Computed values

At the r²SCAN level, Ag2Au5Ge2 (P-1) shows an enthalpy of formation of 0.07 eV atom⁻¹.

According to mBEEF, HfTi2ZrN4 (P3m1) has an enthalpy of formation of -1.71 eV atom⁻¹.

At the r²SCAN level, Ta2Cr3B4 (C2/m, no. 12) shows an enthalpy of formation of -0.48 eV atom⁻¹.

Experiment gives ZrPd3 (P63/mmc) a formation enthalpy of -337.6 kJ/mol (powder, direct synthesis calorimetry). According to r²SCAN, D024 ZrPd3 has an enthalpy of formation of -0.84 eV atom⁻¹.

According to r²SCAN, Pb5SSe4 (I4/m) has an enthalpy of formation of -0.68 eV atom⁻¹.

At the r2SCAN+rVV10 level, yavapaiite-type BaZr(PO4)2 shows an enthalpy of formation of -3.12 eV atom⁻¹.

At the LDA level, monoclinic Ba2BiTaO6 (remark: doubtful: it includes the strain energy of another functional's geometry) shows an enthalpy of formation of -2.86 eV atom⁻¹.

At the HSE level, HfRuVN3 (Imm2, no. 44) (remark: doubtful: a missing or small moment may come from starting with too little spin, or none) shows an enthalpy of formation of -0.74 eV atom⁻¹.

According to r²SCAN, GaCrRhO6 (P42nm, no. 102) has an enthalpy of formation of -1.56 eV atom⁻¹.

At the vdW-DF3-opt2 level, Cu2ZrP2 (P-3m1, no. 164) (remark: doubtful: it includes the strain energy of another functional's geometry) shows an enthalpy of formation of -0.69 eV atom⁻¹.

According to LDA, TiMo2TaTe8 (P-6m2, no. 187) (remark: doubtful: it includes the strain energy of another functional's geometry) has an enthalpy of formation of -0.32 eV atom⁻¹.

According to r²SCAN, YAgCr2O8 (I-4m2) has an enthalpy of formation of -2.10 eV atom⁻¹.